DFT results

Experiment gives CuP2 (P21/c) a band gap of 1.55 eV (optical absorption edge at room temperature). Calculations on monoclinic CuP₂ (P2₁/c) (structure relaxed at the r²SCAN level) with LC-ωPBE yield a calculated bandgap energy of 6.05 eV.

Calculations on half-Heusler TiIrAs with r²SCAN+rVV10 yield a calculated bandgap energy of 1.21 eV.

With DFT-HSE06, we obtain for monoclinic Cs₂Ba₃Cu₂Sb₂S₁₀ (C2/m) a calculated bandgap energy of 2.41 eV.

Calculations on Sc4AsS3 (I4/mmm) with r²SCAN+D3(BJ)-ATM yield a calculated bandgap energy of 0.00 eV.

With GW (G0W0 from HSE06), we obtain for rhombohedral Au₃NbSeTe₃ (R3m) a calculated bandgap energy of 1.69 eV.

With DFT-HSE06, we obtain for CsScSe2 (C2/c) a calculated bandgap energy of 2.99 eV.

With DFT-HSE06, we obtain for tetragonal Ta₉NbO₂₅ (I4̄) a calculated bandgap energy of 4.39 eV.

Calculations on La10Co2InSn (I4/mmm) with WC yield a calculated bandgap energy of 0.00 eV.

Calculations on monoclinic Ti₃Se₂S₄ (C2/m) (at 4 GPa) with HISS (remark: doubtful) yield a calculated bandgap energy of 0.37 eV.

With DFT-HSE06, we obtain for hexagonal Ti₃S₄ (P6₃/m) a calculated bandgap energy of 0.00 eV.

Calculations on a (101̄0) slab of hexagonal Sc₂RhGa₃ (P6₃/mmc) (13.6 Å thick) with DFT-HSE06 yield a calculated bandgap energy of 0.00 eV.

Calculations on HgCoV2O7 (C2) with DFT-HSE06 yield a calculated bandgap energy of 2.87 eV.

With GW (G0W0 from r²SCAN), we obtain for orthorhombic InMoO₄ (Cmmm) a calculated bandgap energy of 1.49 eV.

With DFT-HSE06, we obtain for trigonal Tb₂O₂Se (P3̄m1) (remark: 4f levels left out) a calculated bandgap energy of 3.13 eV.

With DFT-HSE06, we obtain for rhombohedral NaBiSe₂ (R3̄m) a calculated bandgap energy of 1.70 eV.

With DFT-PBEsol, we obtain for monoclinic MgPb₃S₄ (C2/m) ((001)-plane biaxial strain: +2%, cell clamped out of plane) a calculated bandgap energy of 0.76 eV.